First-principles data

NaIn3Cl4 (space group Pmn21) was studied in r²SCAN+rVV10, where its atomic volume equals 31 Å³ per atom.

In the lab, IrNd2LiO6 (P21/c) shows a volume of 12.01 Å³/atom (diffraction). double perovskite IrNd2LiO6 was studied in r2SCAN meta-GGA, where its atomic volume equals 12 Å³ per atom.